Calculated properties

Sr3BiN [Pm-3m]
functional: HSE
theoretical energy gap: 0.92 eV
measured: optical gap = 0.89 eV (at an unstated temperature, by diffuse reflectance, on a powder)

cubic LiPa3O8 [Pm-3m, No. 221]
functional: HSE
theoretical energy gap: 4.13 eV

tetragonal Pb3CdTe4 [P4/mmm, No. 123]
functional: mBEEF
theoretical energy gap: 0.00 eV

A-type Lu2O3 [P-3m1]
functional: PBEsol+SOC
theoretical energy gap: 3.73 eV
measured: Lu2O3 (Ia-3): band gap = 5.5 eV

BiGaAl2S6 [C2/c]
functional: HSE
theoretical energy gap: 2.93 eV

monoclinic In4AlSb3P2 [Cm, No. 8]
functional: HSE
theoretical energy gap: 0.69 eV

MgCdZn3Te5 [Imm2], (010) surface, 8.8 Å film
functional: r²SCAN
theoretical energy gap: 2.27 eV

Zn2Sn2As3Sb [C2]
functional: SG4
theoretical energy gap: 0.00 eV